Computed values

PBEsol+DMFT predicts that Al₂CuCo [I4/mmm] has a Sommerfeld constant of 6.284 mJ/(mol K²). r²SCAN gives NbZrSi [I4/mmm] a formation energy relative to the convex hull of 6 meV atom⁻¹, an E_coh per atom of 6.40 eV per atom, a N(EF) of 0.45 per eV per atom, a band value of the electronic specific heat coefficient of 3.18 mJ/(mol K²) and a density ρ of 6.48 g cm⁻³. r²SCAN predicts that tricalcium tellurate (Ca3TeO6) [R-3] has a vib. entropy (50 K) of 12 J/(mol K), a vib. entropy (100 K) of 48 J/(mol K), a vib. entropy (200 K) of 130 J/(mol K), a vib. entropy (298 K) of 200 J/(mol K), a vib. entropy (600 K) of 351 J/(mol K) and a vib. entropy (1000 K) of 473 J/(mol K). r²SCAN predicts that Cu₄PtPd [Cmcm] has a formation energy relative to the convex hull of 12 meV atom⁻¹, an E_coh per atom of 4.36 eV per atom, a N(EF) of 0.30 per eV per atom, a band value of the electronic specific heat coefficient of 4.32 mJ/(mol K²), a density ρ of 12.05 g cm⁻³ and a formation enthalpy with spin-orbit coupling of -0.129 eV per atom. r²SCAN gives Ba2F5 [Ibam] a formation energy relative to the convex hull of 19 meV atom⁻¹, an E_coh per atom of 4.78 eV per atom, a N(EF) of 0.13 per eV per atom, a band value of the electronic specific heat coefficient of 2.17 mJ/(mol K²) and a density ρ of 5.18 g cm⁻³. PET-OMAD-S (machine-learned potential) predicts that CaYSe2 [P4/mmm] has a softest optical mode frequency at q = 0 (negative if unstable) of 80.05 cm-1, a mean linear thermal expansivity at room temperature of 10.55 ppm/°C, an in-plane (⊥ c) coefficient of linear thermal expansion at room temperature of 10.70 ppm/°C, a c-axis coefficient of thermal expansion (CTE) at room temperature of 10.25 ppm/°C, a thermodynamic Grüneisen parameter γth at room temperature of 1.343 and a constant-pressure heat capacity at room temperature of 96.32 J/(mol K). r²SCAN predicts that Ta3W2Mo3 [Pmmm] has a formation energy relative to the convex hull of 44 meV atom⁻¹, an E_coh per atom of 7.22 eV per atom, a N(EF) of 0.46 per eV per atom, a band value of the electronic specific heat coefficient of 8.72 mJ/(mol K²), a density ρ of 15.12 g cm⁻³ and a formation enthalpy with spin-orbit coupling of -0.138 eV per atom. r²SCAN predicts that Zn₄RhCa [F-43m] has a formation energy relative to the convex hull of 80 meV atom⁻¹, an E_coh per atom of 2.56 eV per atom, a N(EF) of 0.61 per eV per atom, a band value of the electronic specific heat coefficient of 8.70 mJ/(mol K²) and a density ρ of 7.20 g cm⁻³. r²SCAN gives Al₂Ca₃Si₃ [Cmcm] a formation energy relative to the convex hull of 88 meV atom⁻¹, an E_coh per atom of 3.83 eV per atom, a N(EF) of 0.36 per eV per atom, a band value of the electronic specific heat coefficient of 6.80 mJ/(mol K²) and a density ρ of 2.36 g cm⁻³. r²SCAN predicts that Pt₂ScSi [Cmcm] has a constant-volume heat capacity (Cv, 50 K) of 30.0 J/(mol K), a constant-volume heat capacity (Cv, 100 K) of 59.2 J/(mol K), a constant-volume heat capacity (Cv, 200 K) of 83.6 J/(mol K), a constant-volume heat capacity (Cv, 298 K) of 91.6 J/(mol K), a constant-volume heat capacity (Cv, 600 K) of 97.6 J/(mol K) and a constant-volume heat capacity (Cv, 1000 K) of 98.8 J/(mol K). PBEsol+DMFT gives In₄LiCo₂Ti₄ [P2/m] a Sommerfeld constant of 23.35 mJ/(mol K²). r²SCAN gives TaPd2Cu [Pmmn] a formation energy relative to the convex hull of 22 meV atom⁻¹, an E_coh per atom of 5.33 eV per atom, a N(EF) of 0.48 per eV per atom, a band value of the electronic specific heat coefficient of 4.52 mJ/(mol K²), a density ρ of 13.05 g cm⁻³ and a formation enthalpy with spin-orbit coupling of -0.323 eV per atom. r²SCAN gives Pt₂Sc₂Si [C2/c] a formation energy relative to the convex hull of 90 meV atom⁻¹, an E_coh per atom of 6.02 eV per atom, a N(EF) of 0.43 per eV per atom, a band value of the electronic specific heat coefficient of 5.05 mJ/(mol K²), a density ρ of 9.73 g cm⁻³ and a formation enthalpy with spin-orbit coupling of -1.187 eV per atom. r²SCAN gives B₂CS [I-42d] a S at 298.15 K of 28.216 J/(mol K). GGA-PBEsol gives ScInCu₂O₄ [C2/m] a softest optical mode frequency at q = 0 (negative if unstable) of 60.63 cm-1, a mean linear thermal expansivity at room temperature of 2.354 ppm/°C, a thermodynamic Grüneisen parameter γth at room temperature of 0.366, a constant-pressure heat capacity at room temperature of 160.64 J/(mol K) and a S at 298.15 K of 193.52 J/(mol K). r²SCAN gives Ga₄AuPt [P4/mmm] a formation energy relative to the convex hull of 0.0 meV atom⁻¹, an E_coh per atom of 3.85 eV per atom, a N(EF) of 0.35 per eV per atom, a band value of the electronic specific heat coefficient of 5.04 mJ/(mol K²), a density ρ of 10.27 g cm⁻³ and a formation enthalpy with spin-orbit coupling of -0.446 eV per atom. r²SCAN gives Fe₂LaC₃ [Cmcm] a formation energy relative to the convex hull of 152 meV atom⁻¹, an E_coh per atom of 6.04 eV per atom, a N(EF) of 0.08 per eV per atom, a band value of the electronic specific heat coefficient of 1.08 mJ/(mol K²) and a density ρ of 6.23 g cm⁻³. first-order quasi-harmonic phonons in HSE06 (with r2SCAN's k-mesh correction) predicts that magnesium monosulfide (MgS) [F-43m] has an average linear thermal expansion coefficient at room temperature (HSE06) of 5.5 ppm/°C, a mean linear thermal expansion coefficient from 300 to 1000 K calculated with HSE06 of 6.6 ppm/°C, a mode-averaged Gruneisen parameter ⟨γ⟩ from HSE06 at room temperature of 0.60, an isochoric temperature derivative of pressure at room temperature from the HSE06 hybrid functional of 0.96 MPa/K, a Reuss bound on the bulk modulus at room temperature calculated with the HSE06 hybrid functional of 57.9 GPa and a HSE06 isobaric heat capacity at room temperature of 44.0 J/(mol K). In the lab, MgS (Fm-3m) shows a bulk modulus of 78.9 GPa and a heat capacity of 45.6 J/(mol K) (298.15 K, evaluated compilation). In the lab, MgS (cubic, Fm-3m) shows a linear thermal expansion coefficient of 14.6 10⁻⁶/K. r²SCAN predicts that NbZrAs [I4/mmm] has a formation energy relative to the convex hull of 36 meV atom⁻¹, an E_coh per atom of 5.95 eV per atom, a N(EF) of 0.49 per eV per atom, a band value of the electronic specific heat coefficient of 3.48 mJ/(mol K²) and a density ρ of 7.78 g cm⁻³. r²SCAN predicts that Al₂Pd₅ZrY₂ [P4/mbm] has a formation energy relative to the convex hull of 81 meV atom⁻¹, an E_coh per atom of 4.99 eV per atom, a N(EF) of 0.59 per eV per atom, a band value of the electronic specific heat coefficient of 13.9 mJ/(mol K²) and a density ρ of 7.73 g cm⁻³. r²SCAN predicts that AgSrP [P6₃/mmc] has a vib. entropy (50 K) of 15.3 J/(mol K), a vib. entropy (100 K) of 44.4 J/(mol K), a vib. entropy (200 K) of 86.7 J/(mol K), a vib. entropy (298 K) of 114.6 J/(mol K), a vib. entropy (600 K) of 165.6 J/(mol K) and a vib. entropy (1000 K) of 203.4 J/(mol K). r²SCAN gives Li5HgCd4 [P4/mmm] a formation energy relative to the convex hull of 16 meV atom⁻¹, an E_coh per atom of 1.53 eV per atom, a N(EF) of 0.31 per eV per atom, a band value of the electronic specific heat coefficient of 7.2 mJ/(mol K²), a density ρ of 6.38 g cm⁻³ and a formation enthalpy with spin-orbit coupling of -0.280 eV per atom. r²SCAN gives SnIn₃Zn [P2₁/c] a formation energy relative to the convex hull of 69 meV atom⁻¹, an E_coh per atom of 2.32 eV per atom, a N(EF) of 0.40 per eV per atom, a band value of the electronic specific heat coefficient of 4.75 mJ/(mol K²), a density ρ of 7.06 g cm⁻³ and a formation enthalpy with spin-orbit coupling of 0.062 eV per atom. PBEsol+DMFT predicts that Pd2Si [Fm-3m] has a Sommerfeld constant of 3.954 mJ/(mol K²). As measured, Pd2Si (P-62m) has a Sommerfeld coefficient of 1.659 mJ/(mol K²) (low-temperature specific heat).